At the HSE06 level, orthorhombic NbZr3N3 (Cmcm, no. 63) shows a density of states within about 0.4 eV of the Fermi level of 0.377 states/eV per atom.

According to PET-OMat-S (machine-learned potential), MgPb5Se2Te4 (P3m1) (remark: without LO-TO splitting) has a highest zone-center phonon frequency of 180 cm-1.

At the r2SCAN level, diamond (C) (-0.5% uniaxial strain parallel to [110]) shows a lowest optical phonon at the zone centre (negative if imaginary) of 1322 cm⁻¹, a mean lattice thermal conductivity at 300 K of 2391 W/(m K) and a mean lattice thermal conductivity at 300 K with a single isotope of each element of 3427 W/(m K). Experimentally, unstrained C (diamond, Fd-3m) has a thermal conductivity of 2000 W/(m K) (293 K).

According to a dielectric-dependent hybrid+SOC, the potassium tantalate/LaxBi1−xAlO3 (x = 0.5) heterojunction (substrate: NaTaO3(001)) has a hole barrier from the first layer into the second of -0.444 eV, a calculated first layer's gap of 3.87 eV and a calculated second layer's gap of 4.57 eV.

According to r²SCAN+rVV10, the (001) surface of InSbSe3 (Pnma) (ending in Se over Sb, from the bulk band edges) has a surface ionization energy of 5.81 eV.

At the r²SCAN+rVV10 level, a (101) slab of tetragonal Sc4SbTe3 (I4/mmm, no. 139) (outermost layer half a plane of ScTe, subsurface ScTe and ScSb) shows a work function of 3.28 eV.

According to r²SCAN+rVV10, NaCl-type HgTe has a states at the Fermi level of 0.60 per eV per atom.

At the PET-MAD-S 1.6 (machine-learned potential) level, rhombohedral AgPdSr2 (R3m, no. 160) (remark: without LO-TO splitting) shows a highest zone-center phonon frequency of 174 cm-1.

At the r²SCAN+rVV10 with HSE06 band edges level, Ni on In's site in KInBr4 (Pnna) (in the growth that favours it most) (remark: further charges may be stable) shows a formation energy with Fermi level in mid gap of 1.85 eV.

At the r2SCAN level, tetragonal Mn2LiSbN (P4/mmm, no. 123) shows a largest atomic moment of 3.47 μB, a magnetisation of 0.00 T, a size of the spin polarisation at Fermi level of 0.00 % and a lead of parallel spins over the best other order of -196 meV per magnetic atom.

At the HISS level, the (110) surface of Mg3Zn2In (P4/mmm) (9.2 Å film) (remark: doubtful) shows a density of states within about 0.2 eV of the Fermi level of 0.403 states/eV per atom.

According to HSE06, cubic ZnCaRb2F6 (Fm-3m, no. 225) has a calculated band gap of 8.00 eV.

At the r²SCAN+rVV10 level, orthorhombic MnGe2Se4 (Pnma, no. 62) shows a formation energy of -0.43 eV/atom.

At the r2SCAN level, triclinic SrRh2P4O14 (P-1, no. 2) (at 600 kelvin) shows a median free path (heat carriers) of 6.2 nm, a median speed (heat carriers) of 2.9 km/s and a median lifetime (heat carriers) of 2.0 ps.

At the r2SCAN level, rhombohedral AuPd2La (R-3m, no. 166) shows a field gradient Vzz (La) of -10.6 ×10²¹ V/m², a field gradient's asymmetry (La) of 0.00, a quadrupole coupling size (La) of 53.0 MHz, a highest NQR line (La) of 11.4 MHz, a field gradient Vzz (Pd) of 13.8 ×10²¹ V/m² and a field gradient's asymmetry (Pd) of 0.00.

At the r2SCAN level, cubic MnCu3NaS4 (P-43m, no. 215) shows a formation energy of -0.61 eV/atom.

According to r²SCAN+rVV10, triclinic PuCsGeS4 (P-1, no. 2) has a site moments (Pu) of 4.76 μB.

At the r²SCAN with HSE06 band edges level, N on O's site in α-GaPO4 (P3121) (site 6c at 0.13 0.73 0.8, in the growth that favours it most) shows a formation energy with Fermi level in mid gap of 2.55 eV.

At the an optimally tuned hybrid (PBE-based) level, orthorhombic W2Si3O12 (Pbcn, no. 60) shows a tuned share of exact exchange at short range of 29.8 % and a spread of the Wannier function that it's tuned on of 0.95 Å².

According to r²SCAN+SOC, p-type conduction in rhombohedral SbAsTeSe2 (R3m, no. 160) (remark: The undoped crystal's own electrons and holes change the coefficient by 10 μV/K or more up to 10¹⁹ per cm³ at 600 K and up to 10²⁰ at 900 K, and the second set's often at heavier doping and lower temperature too. Those values hang on the gap, and on giving electrons and holes the same relaxation time. r2SCAN usually makes a gap too narrow. HSE06 gives these bands a gap of 0.32 eV) has a Seebeck coefficient at 900 K (doping 1e+19 per cm³) of 131 μV/K, a Seebeck coefficient at 900 K (doping 1e+20 per cm³) of 269 μV/K and a Seebeck coefficient at 900 K (doping 1e+21 per cm³) of 116 μV/K.

According to r²SCAN+rVV10 with HSE06 band edges, P63/mmc tungsten disulfide (0001) covered by Pmc21 AlGaN2(100) [wurtzite (11-20)] has a valence offset (film less substrate) of -1.37 eV and a conduction offset (film less substrate) of 1.52 eV.

At the r²SCAN with HSE06 band edges level, a Pd3Rh gate on a-HfO2 (remark: a learned potential made the glass; doubtful) shows a hole barrier of 2.922 eV.

According to r2SCAN, orthorhombic NiYGe3 (Cmmm, no. 65) has an interband ε2 (0.5 eV) of 32, an interband ε2 (0.75 eV) of 27, an interband ε2 (1 eV) of 22, an interband ε2 (1.25 eV) of 27, an interband ε2 (1.5 eV) of 25 and an interband ε2 (2 eV) of 21.

At the r²SCAN+SOC level, p-type conduction in hexagonal CdSe (P63mc, no. 186) (remark: The undoped crystal's own electrons and holes change the coefficient by 10 μV/K or more up to 10¹⁸ per cm³ at 900 K, and the second set's often at heavier doping and lower temperature too. Those values hang on the gap, and on giving electrons and holes the same relaxation time. r2SCAN usually makes a gap too narrow. HSE06 gives these bands a gap of 1.43 eV) shows a Seebeck coefficient at 300 K (doping 1e+18 per cm³) of 515 μV/K, a Seebeck coefficient at 300 K (doping 1e+19 per cm³) of 319 μV/K, a Seebeck coefficient at 300 K (doping 1e+20 per cm³) of 139 μV/K and a Seebeck coefficient at 300 K (doping 1e+21 per cm³) of 37 μV/K.

At the r²SCAN+rVV10 level, orthorhombic MoO3 (Cmcm, no. 63) (+1% uniaxial strain parallel to [010]) shows a volume of 12.3 Å³/atom. Experiment gives unstrained MoO3 (Pnma) a volume of 12.68 Å³/atom (293 K, diffraction).

According to r²SCAN with hybrid band edges, a-Zr0.6Ca0.4O1.6 in contact with 4H-SiC (remark: a learned potential made the glass) has a hole barrier of 2.33 eV.

At the r²SCAN+rVV10 with HSE06 band edges level, Pbcn calcium metaniobate (010) covered by P21/m zirconium triselenide (001) shows a valence offset (film less substrate) of 2.67 eV and a conduction offset (film less substrate) of -1.67 eV.

At the r2SCAN level, monoclinic Al4IrRh (C2/m, no. 12) shows an absorption of a small sphere in water (400 to 700 nm) of 7.6 μm²/μm³ and an absorption of a small sphere in water (700 to 1350 nm) of 4.5 μm²/μm³.

At the HISS level, trigonal In2Pd3Ni (P-3m1, no. 164) shows a lowest optical phonon at the zone centre (negative if imaginary) of 67.88 cm⁻¹.

At the HSE06 level, AlOCl (Pmmn) shows a calculated least direct gap of 7.47 eV.

According to r²SCANh, rhombohedral Ga36CdP36S (R3, no. 146) (ISPIN = 1) has a calculated band gap of 2.32 eV.

According to PET-OMat-S (machine-learned potential), orthorhombic Ba4AsBr2Cl3 (Imm2, no. 44) has a transverse speed of sound in a polycrystal of 1.543 km/s and an elastic Debye temperature of 150.2 K.